At the r²SCAN level, Ga2Ir2MnTi2Mg in P-4m2 (remark: metallic, and in good metals electrons carry most of the heat) shows a bulk/shear modulus ratio of 3.04, a longitudinal sound velocity vL of 4.96 km s⁻¹, a S-wave velocity VS of 2.37 km s⁻¹, an average sound velocity of 2.67 km s⁻¹, a Debye temperature θD of 324 K and a glass limit of κ_lat of 0.90 W m⁻¹ K⁻¹.
At the r²SCAN level, Sr2Pd6Bi in C2/m (remark: metallic, and in good metals electrons carry most of the heat) shows a bulk/shear modulus ratio of 3.83, a longitudinal sound velocity vL of 3.66 km s⁻¹, a S-wave velocity VS of 1.61 km s⁻¹, an average sound velocity of 1.82 km s⁻¹, a Debye temperature θD of 197 K and a glass limit of κ_lat of 0.51 W m⁻¹ K⁻¹.
According to r²SCAN, LaRb3As2O6 in P-3m1 has a bulk/shear modulus ratio of 1.70, a longitudinal sound velocity vL of 3.99 km s⁻¹, a S-wave velocity VS of 2.29 km s⁻¹, an average sound velocity of 2.55 km s⁻¹, a Debye temperature θD of 279 K and a glass limit of κ_lat of 0.65 W m⁻¹ K⁻¹.
According to r²SCAN, InLa4 in I4/m (remark: metallic, and in good metals electrons carry most of the heat) has a bulk/shear modulus ratio of 1.84, a longitudinal sound velocity vL of 3.06 km s⁻¹, a S-wave velocity VS of 1.72 km s⁻¹, an average sound velocity of 1.91 km s⁻¹, a Debye temperature θD of 177 K and a glass limit of κ_lat of 0.35 W m⁻¹ K⁻¹.
According to r²SCAN, Pb2K2Ge2O7 in P-3 has a bulk/shear modulus ratio of 1.83, a longitudinal sound velocity vL of 3.74 km s⁻¹, a S-wave velocity VS of 2.10 km s⁻¹, an average sound velocity of 2.34 km s⁻¹, a Debye temperature θD of 267 K and a glass limit of κ_lat of 0.65 W m⁻¹ K⁻¹.
At the r²SCAN level, Ni5HfB2 in Immm (remark: metallic, and in good metals electrons carry most of the heat) shows a bulk/shear modulus ratio of 2.09, a longitudinal sound velocity vL of 6.36 km s⁻¹, a S-wave velocity VS of 3.44 km s⁻¹, an average sound velocity of 3.83 km s⁻¹, a Debye temperature θD of 524 K and a glass limit of κ_lat of 1.6 W m⁻¹ K⁻¹.
At the r²SCAN level, ErAgSe2 in P212121 shows a bulk/shear modulus ratio of 2.35, a longitudinal sound velocity vL of 3.55 km s⁻¹, a S-wave velocity VS of 1.85 km s⁻¹, an average sound velocity of 2.07 km s⁻¹, a Debye temperature θD of 212 K and a glass limit of κ_lat of 0.48 W m⁻¹ K⁻¹.
At the r²SCAN level, barium indate (Ba2In2O5) in C2/m shows a bulk/shear modulus ratio of 2.06, a longitudinal sound velocity vL of 4.60 km s⁻¹, a S-wave velocity VS of 2.50 km s⁻¹, an average sound velocity of 2.79 km s⁻¹, a Debye temperature θD of 322 K and a glass limit of κ_lat of 0.80 W m⁻¹ K⁻¹.
According to r²SCAN, HfMn3Pt12 in P4/mmm (remark: metallic, and in good metals electrons carry most of the heat) has a bulk/shear modulus ratio of 2.46, a longitudinal sound velocity vL of 4.42 km s⁻¹, a S-wave velocity VS of 2.27 km s⁻¹, an average sound velocity of 2.54 km s⁻¹, a Debye temperature θD of 305 K and a glass limit of κ_lat of 0.81 W m⁻¹ K⁻¹.
According to r2SCAN+rVV10, Rb5SiAs3 in Pnma has a bulk/shear modulus ratio of 1.94, a longitudinal sound velocity vL of 2.96 km s⁻¹, a S-wave velocity VS of 1.64 km s⁻¹, an average sound velocity of 1.82 km s⁻¹, a Debye temperature θD of 168 K and a glass limit of κ_lat of 0.33 W m⁻¹ K⁻¹.
At the r2SCAN+U level, CoSbAsO6 in P-31c shows a bulk/shear modulus ratio of 2.08, a longitudinal sound velocity vL of 6.50 km s⁻¹, a S-wave velocity VS of 3.52 km s⁻¹, an average sound velocity of 3.93 km s⁻¹, a Debye temperature θD of 530 K and a glass limit of κ_lat of 1.5 W m⁻¹ K⁻¹.
At the r²SCAN level, LuBi(BO3)2 in R-3 shows a bulk/shear modulus ratio of 2.50, a longitudinal sound velocity vL of 5.67 km s⁻¹, a S-wave velocity VS of 2.90 km s⁻¹, an average sound velocity of 3.24 km s⁻¹, a Debye temperature θD of 421 K and a glass limit of κ_lat of 1.2 W m⁻¹ K⁻¹.
Measurements on InTe (I4/mcm) find a Debye temperature of 169 K (single crystal, calorimetric, T^3 term of the specific heat). According to r2SCAN+rVV10, indium monotelluride (InTe) in Pm-3m (remark: metallic, and in good metals electrons carry most of the heat) has a bulk/shear modulus ratio of 8.31, a longitudinal sound velocity vL of 2.74 km s⁻¹, a S-wave velocity VS of 0.88 km s⁻¹, an average sound velocity of 1.00 km s⁻¹, a Debye temperature θD of 98 K and a glass limit of κ_lat of 0.27 W m⁻¹ K⁻¹.
According to r²SCAN, CuPd6Co in Fm-3m (remark: metallic, and in good metals electrons carry most of the heat) has a bulk/shear modulus ratio of 3.31, a longitudinal sound velocity vL of 4.70 km s⁻¹, a S-wave velocity VS of 2.18 km s⁻¹, an average sound velocity of 2.45 km s⁻¹, a Debye temperature θD of 302 K and a glass limit of κ_lat of 0.86 W m⁻¹ K⁻¹.
According to r²SCAN, Pt2IrNi2 in R-3m (remark: metallic, and in good metals electrons carry most of the heat) has a bulk/shear modulus ratio of 2.77, a longitudinal sound velocity vL of 4.72 km s⁻¹, a S-wave velocity VS of 2.33 km s⁻¹, an average sound velocity of 2.62 km s⁻¹, a Debye temperature θD of 327 K and a glass limit of κ_lat of 0.92 W m⁻¹ K⁻¹.
According to r2SCAN+U, MnCs3F7 in P4/mbm has a bulk/shear modulus ratio of 2.41, a longitudinal sound velocity vL of 3.03 km s⁻¹, a S-wave velocity VS of 1.57 km s⁻¹, an average sound velocity of 1.76 km s⁻¹, a Debye temperature θD of 193 K and a glass limit of κ_lat of 0.47 W m⁻¹ K⁻¹.